With rigid-ion Morse (force field), we obtain for BaAl2TiO6 (space group P21/c) (at 2.5 GPa) a cell volume per atom of 12 Å³/atom.
Calculations on triclinic Cd2ZnGaSi2As5S (space group #1) with HSEsol yield a cell volume per atom of 23 Å³/atom.
Measurements on C3H5N9O4 (P21/m) find a volume of 9.85 Å³/atom (296 K, diffraction). Calculations on monoclinic C3H5N9O4 (space group #11) with r²SCAN+rVV10 yield a cell volume per atom of 9 Å³/atom.
With r2SCAN, we obtain for rhombohedral Ba4Pd3NbO12 (space group #166) a cell volume per atom of 14 Å³/atom.
With r2SCAN, we obtain for Ba4BiCl5 (space group Immm) a cell volume per atom of 39 Å³/atom.
As measured, unstrained ZnIn2Se4 (I-4) has a volume of 26.60 Å³/atom (diffraction). With r2SCAN, we obtain for tetragonal ZnIn2Se4 (space group #111) ((001) in-plane biaxial strain of +2%) a cell volume per atom of 28 Å³/atom.
With r²SCAN+rVV10, we obtain for rhombohedral Hg2Tl2Se (space group #166) a cell volume per atom of 28 Å³/atom.
With GFN1-xTB (tight binding), we obtain for tetragonal Al2PAs (space group #115) (-1.2% uniaxial deformation along [001]) a cell volume per atom of 21 Å³/atom.
With r²SCAN+U, we obtain for hexagonal SrFe5OsO11 (space group #186) a cell volume per atom of 11 Å³/atom.
With HSE06, we obtain for orthorhombic InGa4AlAs6 (space group #25) a cell volume per atom of 24 Å³/atom.
With PET-OMat-S (machine-learned potential), we obtain for tetragonal Ti3Pd5 (space group #123) (pressurized to 10 GPa) a cell volume per atom of 15 Å³/atom.
Calculations on orthorhombic V2PdPt3 (space group #65) with r2SCAN yield a cell volume per atom of 15 Å³/atom.